{"compound": "TlPuSn2Cl8", "space_group": "P-1", "method": "r2SCAN+rVV10", "sizes of spin moments (with spin-orbit coupling, Pu) [μB]": 4.55, "net spin moment (with spin-orbit coupling) [μB per formula unit]": 4.85}
{"compound": "NaSnP", "space_group": "No. 186", "method": "r2SCAN+rVV10", "distance to the next valence band [eV]": 0.59}
{"compound": "C4H12N6NiS2", "space_group": "No. 14", "method": "r2SCAN+rVV10", "nearest neighbours (N–H) [Å]": 1.01, "nearest neighbours (C–H) [Å]": 1.09, "nearest neighbours (C–N) [Å]": 1.30, "nearest neighbours (C–S) [Å]": 1.76, "nearest neighbours (Ni–N) [Å]": 1.90}
{"compound": "cubic PbS(100)/hexagonal WSe2(0001) interface", "method": "r2SCAN+rVV10 with HSE06 band edges", "valence offset (film less substrate) [eV]": 0.75}
{"compound": "Cs2La2CeS6", "space_group": "C2/m", "method": "r2SCAN+rVV10", "rms displacement along one axis at 298 K (Cs) [Å]": 0.155, "rms displacement along one axis at 298 K (La) [Å]": 0.106, "rms displacement along one axis at 298 K (Ce) [Å]": 0.097, "rms displacement along one axis at 298 K (S) [Å]": 0.113}
{"compound": "MnNiAs4", "space_group": "No. 10", "method": "r2SCAN", "plasma frequency [eV]": 3.65, "rms Fermi velocity [×10⁵ m/s]": 4.75, "resistivity times mean free path [×10⁻¹⁶ Ω m²]": 19.2, "lowest plasma frequency [eV]": 2.54, "highest plasma frequency [eV]": 4.60, "resistivity times mean free path along best axis [×10⁻¹⁶ Ω m²]": 13.3}
{"compound": "La3PtNTe", "space_group": "No. 11", "method": "r2SCAN+rVV10", "states at the Fermi level [per eV per atom]": 0.28}
{"compound": "Rb3Ba2NpTe6", "space_group": "No. 12", "method": "r2SCAN+rVV10", "sizes of spin moments (with spin-orbit coupling, Np) [μB]": 2.94}
{"compound": "Gd2WO6", "space_group": "No. 13", "method": "r2SCAN", "largest spin moment within a sphere [μB]": 6.88, "best other order less best altermagnet [meV per magnetic atom]": -0.6}
{"compound": "GdCo5", "space_group": "P6/mmm", "measured": "density 8.86 g/cm³", "method": "r2SCAN", "cohesive energy [eV/atom]": 4.67, "density [g/cm³]": 9.02}
{"compound": "RbPb2BiCl8", "space_group": "No. 10", "method": "r2SCAN+rVV10", "calculated least direct gap with spin-orbit coupling [eV]": 2.55}
{"compound": "CaAg2V4O12", "space_group": "P4/nbm", "system": "at 300 K", "method": "r2SCAN", "median free path (heat carriers) [nm]": 9.8, "median speed (heat carriers) [km/s]": 2.1, "median lifetime (heat carriers) [ps]": 4.9}
{"compound": "Cr5Te6Se2", "space_group": "No. 12", "method": "MACE-MPA-0 (machine-learned potential)", "shear modulus (Hill average) [GPa]": 23.79, "Young's modulus (Hill average) [GPa]": 59.15, "Poisson's ratio (Hill average)": 0.243, "longitudinal speed of sound in a polycrystal [km/s]": 3.409, "transverse speed of sound in a polycrystal [km/s]": 1.986, "elastic Debye temperature [K]": 224.1}
{"compound": "Nd2BiO2", "space_group": "No. 139", "method": "r2SCAN", "reflectance (450 nm) [%]": 18, "reflectance (550 nm) [%]": 9, "reflectance (633 nm) [%]": 57, "reflectance (650 nm) [%]": 60}
{"compound": "Zn3In5", "space_group": "No. 65", "method": "r2SCAN", "nearest neighbours (Zn–In) [Å]": 2.92, "nearest neighbours (In–In) [Å]": 3.06}
{"compound": "GaAl2As3", "space_group": "No. 9", "system": "pH: 7", "method": "a Pourbaix diagram (r2SCAN+rVV10, with tabulated energies of ions and oxides)", "driving force to decompose in water at pH 7 and 0 V [eV per atom]": 1.30, "share of its atoms other than O and H that dissolve or leave as gas at pH 7 and 0 V [%]": 0.00}
{"compound": "Mn2VO5", "space_group": "No. 15", "method": "r2SCAN+U, with PBEsol+U's ε∞", "highest vibration at Γ, with the longitudinal shift [cm⁻¹]": 907, "static birefringence": 0.77}
{"compound": "V2MnFeRu4", "space_group": "No. 139", "method": "PET-OMat-S (machine-learned potential)", "lowest optical phonon at the zone centre (negative if imaginary) [cm⁻¹]": 76.86}
{"compound": "LiB13C2", "space_group": "No. 74", "system": "H at an interstitial site (H_i)", "method": "r2SCAN with HSE06 band edges", "transition level above valence band (+1/-1) [eV]": 1.33, "transition level below conduction band (+1/-1) [eV]": 2.06}
{"compound": "Pd3AuSn2Sb6", "space_group": "No. 148", "method": "r2SCAN", "elastic constant (C11) [GPa]": 110, "elastic constant (C12) [GPa]": 77.6, "elastic constant (C13) [GPa]": 73.0, "elastic constant (C33) [GPa]": 123, "elastic constant (C44) [GPa]": 23.8, "elastic constant (C14) [GPa]": 3.6}
{"compound": "FePtInO5", "space_group": "No. 2", "method": "r2SCAN+U", "magnetic moment [μB per atom]": 0.0}
{"compound": "AgAu3O6", "space_group": "P1", "system": "temperature: 300", "method": "Boltzmann equation in r2SCAN", "mean lattice thermal conductivity at 300 K by the Boltzmann equation in r2SCAN [W/(m K)]": 29.88, "lattice thermal conductivity in its worst direction at 300 K by the Boltzmann equation in r2SCAN [W/(m K)]": 14.66, "ratio of the best direction's lattice thermal conductivity to the worst's at 300 K by the Boltzmann equation in r2SCAN": 2.80, "mean width of the phonons, as a share of their frequency, at 300 K by the Boltzmann equation in r2SCAN [%]": 0.59, "share of the lattice thermal conductivity that is tunnelling between modes at 300 K by the Boltzmann equation in r2SCAN [%]": 0.22}
{"compound": "Sc3Mg2In3", "space_group": "No. 71", "method": "r2SCAN", "volume [Å³ per atom]": 22}
{"compound": "YSc4BN6", "space_group": "P2/m", "method": "HSE06", "calculated smallest direct gap [eV]": 1.268}
{"compound": "Sn2SiS4", "space_group": "P21/c", "measured": "density 3.869 g/cm³ (monoclinic, X-ray density)", "method": "r2SCAN+rVV10", "energy above hull [meV/atom]": 6, "cohesive energy [eV/atom]": 4.06, "density [g/cm³]": 3.83, "formation energy with spin-orbit coupling [eV/atom]": -0.612}
{"compound": "amorphous Ge39Ga30Se31", "method": "r2SCAN with HSE06's shift", "remark": "a learned potential made the glass; this method failed a lab check: Tauc gap, between like materials", "calculated Tauc gap [eV]": 0.899}
{"compound": "Rb2PtAs2", "space_group": "No. 63", "method": "r2SCAN+rVV10", "remark": "without LO-TO splitting", "highest zone-center phonon [cm⁻¹]": 292}
{"compound": "HfWPt4", "space_group": "Pmmm", "method": "vdW-DF-cx", "formation energy [eV per atom]": -0.7}
{"compound": "CuIn3P2Te2", "space_group": "No. 115", "method": "HSE06 + SOC", "undoped conductivity over relaxation time (a, 600 K) [×10¹⁸ per Ω m s]": 0.0036, "undoped conductivity over relaxation time (a, 900 K) [×10¹⁸ per Ω m s]": 0.063, "undoped conductivity over relaxation time (c, 600 K) [×10¹⁸ per Ω m s]": 0.0032, "undoped conductivity over relaxation time (c, 900 K) [×10¹⁸ per Ω m s]": 0.054}
{"compound": "hexagonal WC(11-20) covered by trigonal GeO2(10-10)", "method": "r2SCAN+rVV10", "remark": "this method missed its lab check", "static permittivity of the film's bulk crystal along the normal": 6.02, "electronic permittivity of the film's bulk crystal along the normal": 2.99}
{"compound": "CuAu3GaAl", "space_group": "P21/m", "method": "r2SCAN", "electrons per atom (filled shells, Cu 3d)": 9.7, "band centre from the Fermi level (filled shells, Cu 3d) [eV]": -3.38, "electrons per atom (filled shells, Au 5d)": 9.6, "band centre from the Fermi level (filled shells, Au 5d) [eV]": -5.32, "electrons per atom (filled shells, Ga 4s)": 1.4, "band centre from the Fermi level (filled shells, Ga 4s) [eV]": -6.80}
{"compound": "Sc2SnSb", "space_group": "Cmcm", "method": "r2SCAN", "resistivity at 300 K of a square wire 8 nm wide in r2SCAN [μΩ cm]": 44.9}